AlB2N3 (#119), +1.6% biaxial strain in the (001) plane, other dimensions held by revPBE → computed bandgap 3.22 eV
IrRh3Gd2 (#166) by r²SCAN → computed bandgap 0.00 eV
NbAuZn (F-43m) by HSE → computed bandgap 0.17 eV
PbCdSTe (#160) by HSE → computed bandgap 0.80 eV
Mo3Ag (Cmmm) by GGA-PBE → computed bandgap 0.00 eV
strontium (#229) by GGA-PBEsol → computed bandgap 0.00 eV [observed: Sr (Fm-3m): band gap = 0 eV (a metal, no gap)]
Aurivillius-phase SrBi2Ta2O9 (Cmc21) by HSE → computed bandgap 3.75 eV [observed: band gap = 3.94 eV (photoconductivity)]
HgMgCs2F6 (#194) by HSEsol → computed bandgap 4.00 eV
antifluorite Li2S (Fm-3m), at 5 GPa by HSE06@PBE → computed bandgap 4.25 eV
wolframite-type scandium orthotantalate by DFT-LDA → computed bandgap 4.12 eV
Mo2SeTe3 (#187) by HSE06@PBE → computed bandgap 0.74 eV
copper monobromide (#70) by HSE → computed bandgap 2.32 eV [observed: CuBr (F-43m): band gap = 3.08 eV (direct)]
NbAgCl6 (#5), start: r²SCAN by GW (G0W0 from r²SCAN) → computed bandgap 2.52 eV
plumbous iodide, ultrathin sheet by HSEsol → computed bandgap 3.19 eV
Ni2NaTeO6 (#40) by r²SCAN+rVV10 → computed bandgap 0.54 eV
Sn2IF3 (Cmcm) by HSE → computed bandgap 3.11 eV